crystal & symmetry & system & theory & remark & top zone-centre optical mode [cm⁻¹] & measured \\
\hline
Hf6NiGe2 & P-62m & +1% uniaxial strain along [0001], other dimensions held & r2SCAN & without LO-TO splitting & 221 & - \\
half-Heusler ZrPtSn & - & ε_[001] = +3%, uniaxial & PBEsol & without LO-TO splitting & 195 & - \\
Ba3CoNb2O9 & P-3m1 & - & r2SCAN+U & without LO-TO splitting & 785 & highest zone-centre phonon = 780 cm⁻¹ (polycrystal, Raman) \\
Ni4Cu3 & I4/mmm & - & MACE-MPA-0 (machine-learned potential) & without LO-TO splitting & 261 & - \\
MoSi2-type Ti₂Zn & - & - & r2SCAN & without LO-TO splitting & 287 & - \\
Mn₂InCr₃Se₈ & R3̄m & - & r2SCAN & without LO-TO splitting & 274 & - \\
B2 YbIn & - & - & r2SCAN & without LO-TO splitting & 111 & - \\
KYO₂ & P6₃/mmc & - & r2SCAN & without LO-TO splitting & 520 & - \\